Simulation summary

With r2SCAN+U, we obtain for Na2VOF4 (C2/c) (at 300 K) a cubic-to-harmonic force ratio in percent at classical thermal displacements of 19, a percent of heat-carrying phonon scattering due to four-phonon processes of 24 and an off-diagonal contribution to lattice thermal conductivity in percent of 45.

With r2SCAN, we obtain for the (100) surface of Cs2Na3TlO4 (P21/c) (ending in Na over Na and 2 Cs) an out-of-plane displacement of outer sodium atoms (positive away from the slab centre) of -0.10 Å.

With r2SCAN, we obtain for La₂Au₄Zn₃Al (P4̄m2, no. 115) a density of states at the Fermi level with spin-orbit coupling of 0.64 per eV per atom.

With DD-r2SCANH, we obtain for SnCl₃Br (Pmn2₁, no. 31) a calculated direct gap Eg,dir of 6.684 eV.

In the lab, Sb2Te3 (R-3m) shows a formation enthalpy of -56.5 kJ/mol (rhombohedral, 298 K). With optB86b-vdW, we obtain for rhombohedral Sb₂Te₃ an E_form of -0.12 eV/atom.

Experimentally, unstrained Mg3Nb6O11 (P-3m1) has a volume of 11.80 Å³/atom (diffraction). With r2SCAN, we obtain for Mg₃Nb₆O₁₁ (P3̄m1, no. 164) (under biaxial strain of -0.75% in the (101̄0) plane) an atomic volume of 11.7 Å³ per atom.

Calculations on BaMg₂As₂ (I4/mmm, no. 139) with vdW-DF2 yield an atomic volume of 27.7 Å³ per atom.

With strained cells' levels (r2SCAN, without spin-orbit coupling), we obtain for CuSbTe₂ (Pnma, no. 62) (temperature: 600, bands: hse06, carriers: holes, doping: 19) a hole deformation potential Ξh of 1.5 eV.

Calculations on orthorhombic Ti₆Sn₅ with r2SCAN yield a Weiss temperature θW of 64 K.

Calculations on SrLaAu3 (Cmcm) with r2SCAN yield an absorptive part of the interband relative permittivity at 0.5 eV of 41, an absorptive part of the interband relative permittivity at 0.75 eV of 37, an absorptive part of the interband relative permittivity at 1 eV of 33, an absorptive part of the interband relative permittivity at 1.25 eV of 26, an absorptive part of the interband relative permittivity at 1.5 eV of 19 and an absorptive part of the interband relative permittivity at 2 eV of 10.

Calculations on TiMo₂Te₆ (Cm, no. 8) with r2SCAN+rVV10 (remark: the magnetic order is undecided) yield a total magnetic moment per atom of 0.00 Bohr magnetons per atom.

Calculations on Sr3BiAs (P21/c) with r2SCAN shifted to the HSE06 gap with spin–orbit coupling yield a long-wavelength index of refraction of 3.10, a high-frequency dielectric constant of 9.60, a refractive index at a wavelength of 589 nm of 3.36, a birefringence Δn at long wavelengths of 0.052, a birefringence (λ = 589 nm) of 0.526 and a lowest photon energy with direct absorption coefficient α_dir ≥ 1 μm⁻¹ of 1.02 eV.